First-principles data

alpha-AuTi by PET-OMAD-S (machine-learned potential) → min. optical phonon freq. at Γ (imag. as negative) 106.2 cm⁻¹, average linear CTE at 300 K 10.19 ppm/K, overall Grueneisen parameter (T = 300 K) 1.927, molar heat capacity at constant pressure and 300 K 47.76 J/(mol K), 298.15 K entropy 69.32 J/(mol K)
Pt6Zn5Al (Immm) by r2SCAN → convex hull distance ΔE_hull 0.0 meV/atom, E_coh 4.47 eV/atom, DOS at the Fermi level 0.18 per eV per atom, unrenormalised electronic heat capacity coefficient 5.0 mJ/(mol K²), ρ_calc 14.89 g/cm3, SOC-corrected formation energy -0.688 eV/atom
IrSc₃Si₃ (C2/m, No. 12) by r2SCAN → convex hull distance ΔE_hull 37 meV/atom, E_coh 5.75 eV/atom, DOS at the Fermi level 0.45 per eV per atom, unrenormalised electronic heat capacity coefficient 7.35 mJ/(mol K²), ρ_calc 5.61 g/cm3, SOC-corrected formation energy -0.999 eV/atom
ZnNa₂S₂ (Ibam, No. 72) by r²SCAN, harmonic → r2SCAN ratio of the top to the bottom of the first phonon gap (1 if gapless) 1, r2SCAN zero-point vibrational energy 31.9 meV/atom, S_vib(298 K, r2SCAN) 168.0 J/(mol K)
Mn₄CaO₅ (R3̄m, No. 166) by r²SCAN+U, quasi-harmonic to first order, at constant pressure, with the electrons' part, if any → r2SCAN+U isobaric heat capacity at 300 K 219 J/(mol K)
Ga₉Mn₂La₃ (Immm, No. 71) by r2SCAN → convex hull distance ΔE_hull 52 meV/atom, E_coh 3.69 eV/atom, DOS at the Fermi level 0.28 per eV per atom, unrenormalised electronic heat capacity coefficient 9.4 mJ/(mol K²), ρ_calc 6.87 g/cm3
Ti4CoCuAl4 (Amm2) by PBEsol+DMFT → electronic specific heat coefficient 23.17 mJ/(mol K²)
GaAgPd₂ (I4/mmm, No. 139) by PBEsol+DMFT → electronic specific heat coefficient 2.404 mJ/(mol K²)
CuNiCo₄ (P3m1, No. 156) by PBEsol+DMFT → electronic specific heat coefficient 105.48 mJ/(mol K²)
HfPS (Immm) by r2SCAN → convex hull distance ΔE_hull 0.0 meV/atom, E_coh 5.66 eV/atom, DOS at the Fermi level 0.15 per eV per atom, unrenormalised electronic heat capacity coefficient 1.02 mJ/(mol K²), ρ_calc 7.57 g/cm3, SOC-corrected formation energy -1.423 eV/atom
AlZnAg₂ (Imm2, No. 44) by r2SCAN → convex hull distance ΔE_hull 31 meV/atom, E_coh 2.72 eV/atom, DOS at the Fermi level 0.18 per eV per atom, unrenormalised electronic heat capacity coefficient 1.72 mJ/(mol K²), ρ_calc 8.09 g/cm3
rutile VO2 (P42/mnm) by PBEsol+DMFT → electronic specific heat coefficient 20.535 mJ/(mol K²)
PdFe₂Nb₈Sb₄ (I4̄2m, No. 121) by r2SCAN → convex hull distance ΔE_hull 56 meV/atom, E_coh 5.28 eV/atom, DOS at the Fermi level 0.39 per eV per atom, unrenormalised electronic heat capacity coefficient 14.0 mJ/(mol K²), ρ_calc 8.71 g/cm3, SOC-corrected formation energy -0.272 eV/atom
Au₂Pt₅Hf (I4/mmm, No. 139) by r2SCAN → convex hull distance ΔE_hull 37 meV/atom, E_coh 5.76 eV/atom, DOS at the Fermi level 0.58 per eV per atom, unrenormalised electronic heat capacity coefficient 10.88 mJ/(mol K²), ρ_calc 19.71 g/cm3, SOC-corrected formation energy -0.542 eV/atom
In₂Zr₈C₃N₃ (P3̄m1, No. 164) by r2SCAN → convex hull distance ΔE_hull 31 meV/atom, E_coh 6.73 eV/atom, DOS at the Fermi level 0.25 per eV per atom, unrenormalised electronic heat capacity coefficient 9.3 mJ/(mol K²), ρ_calc 7.06 g/cm3
β-zinc diphosphide (ZnP2) (P2₁/c, No. 14) by r2SCAN → vibrational contribution to the entropy at 50 K 5.4 J/(mol K), vibrational contribution to the entropy at 100 K 20.1 J/(mol K), vibrational contribution to the entropy at 200 K 49.8 J/(mol K), vibrational contribution to the entropy at 298 K 73.8 J/(mol K), vibrational contribution to the entropy at 600 K 121.5 J/(mol K), vibrational contribution to the entropy at 1000 K 158.7 J/(mol K) [measured: ZnP2 (phase not stated): standard entropy 14.4 cal/(mol K) (298 K)]
InTi₃ (Pm3̄m, No. 221) by PBEsol+DMFT → electronic specific heat coefficient 12.816 mJ/(mol K²)
niobium monosulfide (NbS) (Fm3̄m, No. 225) by PBEsol+DMFT → electronic specific heat coefficient 5.166 mJ/(mol K²)
Er₄Ba₃O₉ (R32, No. 155) by r2SCAN → vibrational contribution to the entropy at 50 K 61 J/(mol K), vibrational contribution to the entropy at 100 K 160 J/(mol K), vibrational contribution to the entropy at 200 K 331 J/(mol K), vibrational contribution to the entropy at 298 K 459 J/(mol K), vibrational contribution to the entropy at 600 K 715 J/(mol K), vibrational contribution to the entropy at 1000 K 914 J/(mol K)
Ir₂NbTiCa (I4̄m2, No. 119) by r2SCAN → convex hull distance ΔE_hull 0.0 meV/atom, E_coh 6.17 eV/atom, DOS at the Fermi level 0.57 per eV per atom, unrenormalised electronic heat capacity coefficient 6.70 mJ/(mol K²), ρ_calc 9.38 g/cm3, SOC-corrected formation energy -0.683 eV/atom
La5Pt2In4 (Pbam) by r2SCAN → convex hull distance ΔE_hull 0.0 meV/atom, E_coh 4.61 eV/atom, DOS at the Fermi level 0.64 per eV per atom, unrenormalised electronic heat capacity coefficient 16.5 mJ/(mol K²), ρ_calc 8.34 g/cm3, SOC-corrected formation energy -0.912 eV/atom
Fe4ZnGa3 (R-3m), -0.8% uniaxial strain along [1-100] by PBEsol+DMFT → electronic specific heat coefficient 75.296 mJ/(mol K²)
Be₂CuBS₄ (I4̄2m, No. 121) by r²SCAN, harmonic, at constant volume → molar heat capacity at constant volume at 298 K (harmonic, r²SCAN) 149.6 J/(mol K)
Ta3VMo (C2/m) by r2SCAN → convex hull distance ΔE_hull 48 meV/atom, E_coh 6.93 eV/atom, DOS at the Fermi level 0.80 per eV per atom, unrenormalised electronic heat capacity coefficient 9.50 mJ/(mol K²), ρ_calc 13.67 g/cm3, SOC-corrected formation energy -0.098 eV/atom
Zn2Si2AsP3 (C2) by r²SCAN, harmonic, at constant volume → molar heat capacity at constant volume at 298 K (harmonic, r²SCAN) 169.6 J/(mol K)
MoRhO₅ (Amm2, No. 38), at 2 GPa by PBEsol+DMFT → electronic specific heat coefficient 5.929 mJ/(mol K²)
Ba4PtTi2O10 (Cmce) by r2SCAN → heat capacity at constant volume (50 K) 83 J/(mol K), heat capacity at constant volume (100 K) 173 J/(mol K), heat capacity at constant volume (200 K) 287 J/(mol K), heat capacity at constant volume (298 K) 343 J/(mol K), heat capacity at constant volume (600 K) 400 J/(mol K), heat capacity at constant volume (1000 K) 415 J/(mol K)
Co₉MnV₂ (P4/mmm, No. 123) by r2SCAN → convex hull distance ΔE_hull 91 meV/atom, E_coh 4.60 eV/atom, DOS at the Fermi level 0.85 per eV per atom, unrenormalised electronic heat capacity coefficient 24.1 mJ/(mol K²), ρ_calc 8.49 g/cm3
TiPt₂O₆ (Pnnm, No. 58) by r²SCAN+U, quasi-harmonic to first order, at constant pressure, with the electrons' part, if any → r2SCAN+U isobaric heat capacity at 300 K 162.0 J/(mol K)
Ga₂Pu (P6/mmm, No. 191) by r2SCAN → convex hull distance ΔE_hull 6 meV/atom, E_coh 3.51 eV/atom, DOS at the Fermi level 0.74 per eV per atom, unrenormalised electronic heat capacity coefficient 5.25 mJ/(mol K²), ρ_calc 9.67 g/cm3, SOC-corrected formation energy -0.518 eV/atom [measured: density 9.77 g/cm³ (AlB2 type, X-ray), formation enthalpy -189.9 kJ/mol (solution calorimetry)]
Ni4Rh7Ir (P-1) by r2SCAN → convex hull distance ΔE_hull 46 meV/atom, E_coh 5.28 eV/atom, DOS at the Fermi level 1.21 per eV per atom, unrenormalised electronic heat capacity coefficient 34.3 mJ/(mol K²), ρ_calc 12.28 g/cm3, SOC-corrected formation energy 0.034 eV/atom
AlCrIr₂ (P4/mmm, No. 123) by r2SCAN → convex hull distance ΔE_hull 18 meV/atom, E_coh 5.96 eV/atom, DOS at the Fermi level 0.32 per eV per atom, unrenormalised electronic heat capacity coefficient 2.96 mJ/(mol K²), ρ_calc 14.19 g/cm3, SOC-corrected formation energy -0.608 eV/atom